First-principles data

DFT (r2SCAN) gives zinc-blende Si₀.₅Ge₀.₅ (+3.6% strain applied along the [001] axis) (remark: without LO-TO splitting) a highest zone-center phonon frequency of 408 cm-1. As measured, Si0.5Ge0.5 (diamond-type random alloy, Fd-3m) has a highest zone-centre phonon of 490 cm⁻¹ (film, 300 K, Raman scattering). PET-OMat-S (machine-learned potential) gives Ca1 N6 (space group P2₁/m) (remark: without LO-TO splitting) a highest zone-center phonon frequency of 2299 cm-1. r2SCAN+U predicts that Cr1 O6 Sr2 Zr1 (space group I4/m) (remark: without LO-TO splitting) has a highest zone-center phonon frequency of 814 cm-1. DFT-PBEsol gives ordered Ge₀.₅Sn₀.₅Pb₂C₂ (space group I-4) (remark: without LO-TO splitting) a highest zone-center phonon frequency of 546 cm-1. PET-OMAD-S (machine-learned potential) gives Bi1 Cu3 (space group I4/mmm) (remark: without LO-TO splitting) a highest zone-center phonon frequency of 159 cm-1. PET-OMat-S+D3(BJ) (machine-learned potential) predicts that Al3 Se2 Te1 (space group C2/m) (remark: without LO-TO splitting) has a highest zone-center phonon frequency of 453 cm-1. DFT-PBEsol predicts that Cu2ZnSiS2Te2 (space group C2) (+1.5% biaxial strain in the (001) plane, other dimensions held) (remark: without LO-TO splitting) has a highest zone-center phonon frequency of 431 cm-1. DFT-PBEsol gives Al1 Ge1 W4 (space group I422) (at the lattice parameters of Ta₄AlGe) (remark: without LO-TO splitting) a highest zone-center phonon frequency of 412 cm-1. PET-OMat-S+D3(BJ) (machine-learned potential) gives S1 Se1 Te4 Zn6 (space group I222) (-0.8% (010) biaxial strain) (remark: without LO-TO splitting) a highest zone-center phonon frequency of 277 cm-1. DFT (r2SCAN) gives Mn1 S1 Se4 Zn4 (space group Imm2) (remark: without LO-TO splitting) a highest zone-center phonon frequency of 300 cm-1. DFT (r2SCAN) gives H6 K2 Ti1 (space group P-62m) (at the lattice parameters of K₂HfH₆) (remark: doubtful: two programs disagree under PBEsol; without LO-TO splitting) a highest zone-center phonon frequency of 1398 cm-1. DFT (r2SCAN) predicts that BaRaCaSeO6 (space group F-43m) (on the lattice of BaRaCaTeO6) (remark: without LO-TO splitting) has a highest zone-center phonon frequency of 637 cm-1. DFT-PBEsol gives Cu2 Nb1 (space group Immm) (remark: without LO-TO splitting) a highest zone-center phonon frequency of 232 cm-1. HISS predicts that titanium disulfide (TiS₂) (space group P4₂/mnm) (under 6 GPa) (remark: without LO-TO splitting) has a highest zone-center phonon frequency of 460 cm-1. PET-OMAD-S (machine-learned potential) predicts that ordered Cd₂BeS₀.₅Te₂.₅ (space group P3m1) (remark: without LO-TO splitting) has a highest zone-center phonon frequency of 509 cm-1. DFT-PBEsol predicts that Ga5PAs4 (space group I-4m2) (remark: without LO-TO splitting) has a highest zone-center phonon frequency of 349 cm-1. rVV10 predicts that ordered InTe₀.₅Se₀.₅ (space group Cm) (+3% strain applied along the [010] axis) (remark: doubtful: it relaxed to a cell whose proportions differ from the given one's by over 8%; without LO-TO splitting) has a highest zone-center phonon frequency of 184 cm-1. PET-OMat-S (machine-learned potential) gives ordered CdSe₀.₂Te₀.₈ (space group R3m) ((0001) biaxial strain, ε∥ = -3%, ε⊥ = 0) (remark: without LO-TO splitting) a highest zone-center phonon frequency of 186 cm-1. DFT-PBEsol gives Ni1 S1 Tl1 (space group C2/m) (remark: without LO-TO splitting) a highest zone-center phonon frequency of 382 cm-1. DFT (r2SCAN) predicts that Al1 As2 B3 P2 (space group P3m1) (+2% (0001) biaxial strain) (remark: without LO-TO splitting) has a highest zone-center phonon frequency of 743 cm-1. hybrid DFT (HSE06) predicts that Au1 Ge1 Y2 (space group Amm2) (remark: without LO-TO splitting) has a highest zone-center phonon frequency of 180 cm-1. MACE-MPA-0 (machine-learned potential) predicts that Ni1 Te1 Zn1 (space group P4/nmm) (remark: without LO-TO splitting) has a highest zone-center phonon frequency of 137 cm-1. SevenNet-0 (machine-learned potential) predicts that Hg2 S3 Zn1 (space group Cc) (remark: without LO-TO splitting) has a highest zone-center phonon frequency of 275 cm-1. DFT (r2SCAN) predicts that F6 W1 Zn1 (space group P312) (remark: doubtful: a missing or small moment may come from starting with too little spin, or none; without LO-TO splitting) has a highest zone-center phonon frequency of 624 cm-1. DFT-PBEsol gives B2 W₀.₅Mo₀.₅ (space group Pm-3m) (+1% (001) biaxial strain) (remark: without LO-TO splitting) a highest zone-center phonon frequency of 185 cm-1. DFT (r2SCAN) gives In2 O5 Zn2 (space group P6₃/mmc) (remark: without LO-TO splitting) a highest zone-center phonon frequency of 697 cm-1. DFT (r2SCAN) gives Cl2 F12 Pb7 (space group P-6) (remark: has imaginary modes; without LO-TO splitting) a highest zone-center phonon frequency of 355 cm-1. MACE-MPA-0 (machine-learned potential) gives Ge1 V5 (space group Cmmm) (remark: without LO-TO splitting) a highest zone-center phonon frequency of 235 cm-1. PET-MAD-S 1.6 (machine-learned potential) predicts that Ru2AgSn4 (space group R-3m) (remark: without LO-TO splitting) has a highest zone-center phonon frequency of 192 cm-1. r2SCAN+rVV10 predicts that S4 Sn1 Sr2 (space group Ama2) (remark: without LO-TO splitting) has a highest zone-center phonon frequency of 366 cm-1. HSE06+D3(BJ) gives 1T-platinum diselenide (+0.5% strain applied along the [11-20] axis) (remark: doubtful: it relaxed to a cell whose proportions differ from the given one's by over 8%; without LO-TO splitting) a highest zone-center phonon frequency of 241 cm-1. MACE-MPA-0+D3(BJ) (machine-learned potential) predicts that Cl1 H2 Hg1 N1 (space group Pmma) (-0.5% strain applied along the [010] axis) (remark: without LO-TO splitting) has a highest zone-center phonon frequency of 3232 cm-1.